Simulation summary

According to r²SCAN, Li2Pb3US6 (C2/m, No. 12) has an average Bader charge of Li of 0.92 e, an average Bader charge of Pb of 1.06 e, an average Bader charge of U of 2.10 e and an average Bader charge of S of -1.19 e.
At the r²SCAN level, Cs3AgSi4 (Pmmn, No. 59) shows a computed energy band gap of 1.40 eV.
According to r2SCAN+rVV10, Sr2Au2BiP (P-6m2) has a computed band gap with SOC of 0.00 eV.
In the lab, BeO (P63mc) shows a density of 3.01 g/cm³ (theoretical density) and a cohesive energy of 6.12 eV per atom (heats of formation). According to r2SCAN+rVV10, zinc-blende beryllium oxide has a volumetric mass density of 3.05 g/cc, a formation energy with respect to competing phases of 7 meV atom⁻¹ and a cohesive energy of 6.38 eV/atom.
According to HSE06, Zr2AgNi3In2 (P-4m2, No. 115) has a computed energy band gap of 0.00 eV.
According to r2SCAN+rVV10 shifted to the HSE06 gap, Ba2HoPaSb4 (P2/m, No. 10) (remark: 4f levels left out) has a computed optical absorption onset relative to Eg of 0.16 eV, an absorption threshold for vertical transitions at α = 10 μm⁻¹ of 1.04 eV, a direct absorption coefficient at 589 nm of 38 per μm and a η_max of an ideal 0.5 μm thick solar cell (direct transitions only) of 6.8 %.
According to r²SCAN, Li2In (001) (Cmcm, No. 63) (top layer Li2In, then Li2In) has a workfunction of 3.89 eV.
At the r²SCAN level, Y6VO12 (R-3, No. 148) (remark: has imaginary modes; without LO-TO splitting) shows a highest phonon wavenumber at q = 0 (without LO–TO splitting) of 690 cm⁻¹.
At the r²SCAN level, Fe3Al13 (R3c, No. 161) shows a bare plasma frequency ωpl of 1.94 eV, a Fermi velocity vF (rms) of 2.17 ×10⁵ m/s, a resistivity–mean free path product (ρλ) of 32.7 ×10⁻¹⁶ Ω m², a ħω_p,min of 1.67 eV, a largest principal plasma frequency of 2.40 eV and a product of resistivity and electron mean free path along the most favourable axis of 22.2 ×10⁻¹⁶ Ω m².
According to r2SCAN shifted to the HSE06 gap, defect chalcopyrite zinc thiogallate has a refractive index in the long-wavelength limit of 2.33, an ε∞ of 5.45, a refractive index n (λ = 589 nm) of 2.43, a double refraction at long wavelengths of 0.005, a 589 nm birefringence of 0.008 and a constringence of 18.
According to r2SCAN+rVV10, Sc3AsO6 (P2_1/c, No. 14) has a formation energy per atom of -3.17 eV/atom.
At the r²SCAN level, Cu2MnCr3Se8 (R-3m, No. 166) shows an avg. on-site spring constant k of Cu of 83 N/m, an avg. on-site spring constant k of Mn of 144 N/m, an avg. on-site spring constant k of Cr of 156 N/m and an avg. on-site spring constant k of Se of 130 N/m.
Experimentally, InSb2Se4Br (C2/m) has a volume of 27.35 Å³/atom (293 K, diffraction). At the r²SCAN level, InSb2Se4Br (C2/m, No. 12) shows a volume of 28.8 Å3/atom.
According to r2SCAN+rVV10, BaNiSb2 (Cmcm, No. 63) has a lightness (L*) of 73, an a* coordinate in CIELAB color space of 1, a yellowness (b*) of 3 and a C*ab of 3.
According to r2SCAN+rVV10, ZrNi3(0001)/cubic CdSe(111)A (remark: this method failed a lab check: work of separation) has a W_sep of 2.08 J/m2.
According to r2SCAN with HSE06 band edges, a TaNi2Ga/AlGaSb2(110) Schottky contact (remark: this method failed its lab check) has an electron barrier height of 0.25 eV and a hole barrier height of 0.60 eV.
According to r²SCAN, BaPt2ZnAl (I-4m2, No. 119) has a σ_abs/V for a small spherical nanoparticle in water at λ = 400–700 nm of 23 μm²/μm³ and a σ_abs/V for a small spherical nanoparticle in water at λ = 700–1350 nm of 5.4 μm²/μm³.
At the r²SCAN level, LaNi4As3 (P4/mmm, No. 123) shows a ħω_p (intraband, unscreened) of 4.13 eV, a minimum unscreened ħω_p over polarizations of 3.27 eV, a lowest bulk plasmon energy of 15.92 eV, a plasmonic figure of merit −ε′/ε″ at 633 nm of 0.18, a solar energy absorption of an opaque layer of 42 % and a VLT (10 nm film) of 34 %.
At the r²SCAN level, Mg4Ir7As6 (100) (Im-3m, No. 229) (top layer As, then Ir5As4) shows a workfunction of 4.96 eV.
At the PBEsol+DMFT level, FeCo3 (P4/mmm, No. 123) shows a max. long-lived d moment (PM state) of 2.269 Bohr magnetons and a largest instantaneous d-electron local moment of 2.595 Bohr magnetons.
At the r2SCAN+rVV10 level, ZrC(100)/ML WSSe (Se side down) shows an ideal work of separation (unrelaxed) of 0.513 J/m2, a vertical separation dz at the interface of 3.20 Å, a contact work function of 4.03 eV and a vacuum-level shift ΔE_vac upon sheet adsorption of 0.636 eV.
According to OFR2, Ir2Rh3Ag (P3m1, No. 156) (in the Ir2Co3Ag lattice) has a mean density of states in a window of roughly ±0.2 eV centred on EF of 1.066 states/eV per atom.
According to r2SCAN with HSE06 band edges, a sulfur self-interstitial (S(i)) in Mg2HgS3 (Fdd2, No. 43) (remark: further charges may be stable) has a trap level Et − Ev (2+/0) of 0.80 eV and a trap depth Ec − Et (2+/0) of 1.95 eV.
According to HSE06, ZnB2S4O16 (P2_1/c, No. 14) has a computed energy band gap of 7.51 eV.
According to r2SCAN+rVV10, silver tetrachloroaluminate (I-4, No. 82) has an elastic constant C16 of -2.4 GPa.
According to r2SCAN+rVV10 with HSE06 band edges, R3m InSe(0001) on P-3m1 Mg3Sb2(01-11), fit 4 has a hole barrier from InSe into Mg3Sb2 of -0.394 eV and an electron barrier from Mg3Sb2 into InSe of 0.212 eV.
At the r²SCAN level, V5W2Mo4 (C2/m, No. 12) shows a formation energy per atom of -0.09 eV/atom.
According to WC, Ni2AuZn3 (P4/mmm, No. 123) (in the Ni2AuCu3 lattice) (remark: doubtful) has a mean density of states in a window of roughly ±0.2 eV centred on EF of 0.419 states/eV per atom.
According to r2SCAN+rVV10 shifted to the HSE06 gap, Nb3ICl7 (P3m1, No. 156) has a computed optical absorption onset relative to Eg of 0.22 eV, an absorption threshold for vertical transitions at α = 10 μm⁻¹ of 1.30 eV, a direct absorption coefficient at 589 nm of 12 per μm and a η_max of an ideal 0.5 μm thick solar cell (direct transitions only) of 21.5 %.
At the GGA-PBEsol level, MgCuP (P6_3mc, No. 186) shows a formation energy per atom of -0.42 eV/atom.
According to HSE06, Tl4Cd3F10 (I4/mmm) has a computed energy band gap of 5.01 eV.
According to r²SCAN, Sr2CuRhO6 (I4/m) (at 300 K) has an upper cut-off frequency enclosing 50% of the integrated spectral thermal conductivity κ(ω) for 100 nm grains of 82 cm⁻¹ and an upper cut-off frequency enclosing 90% of the integrated spectral thermal conductivity κ(ω) for 100 nm grains of 359 cm⁻¹.